## delafossite InCuO2
GGA-PBEsol results
average linear thermal expansion coefficient at 300 K: 3.874 10⁻⁶/K
Grüneisen constant γ at 300 K: 0.598
C_p at 300 K: 80.88 J/(mol K)
standard entropy at 298.15 K: 97.44 J/(mol K)

## hexagonal TiB2
GGA-PBEsol results
average linear thermal expansion coefficient at 300 K: 4.640 10⁻⁶/K
Grüneisen constant γ at 300 K: 1.286
C_p at 300 K: 43.38 J/(mol K)
standard entropy at 298.15 K: 26.904 J/(mol K)
lab value: linear thermal expansion coefficient 7.5 10⁻⁶/K (approximate mean value), heat capacity 10.58 cal/(mol K) (298 K), standard entropy 28.5 J/(mol K) (298.15 K)

## intermetallic Y3CuAu2 (P-3m1)
GGA-PBEsol results
average linear thermal expansion coefficient at 300 K: 12.34 10⁻⁶/K
Grüneisen constant γ at 300 K: 1.752
C_p at 300 K: 152.22 J/(mol K)
standard entropy at 298.15 K: 292.26 J/(mol K)

## rock-salt PbSe
GGA-PBEsol results
average linear thermal expansion coefficient at 300 K: 18.26 10⁻⁶/K
Grüneisen constant γ at 300 K: 2.056
C_p at 300 K: 50.78 J/(mol K)
standard entropy at 298.15 K: 100.50 J/(mol K)
lab value: linear thermal expansion coefficient 19.4 10⁻⁶/K (295 K), Grüneisen parameter 1.65 (NaCl type), heat capacity 50.2 J/(mol K) (cubic, 298 K), standard entropy 24.5 cal/(mol K) (NaCl type, 298 K)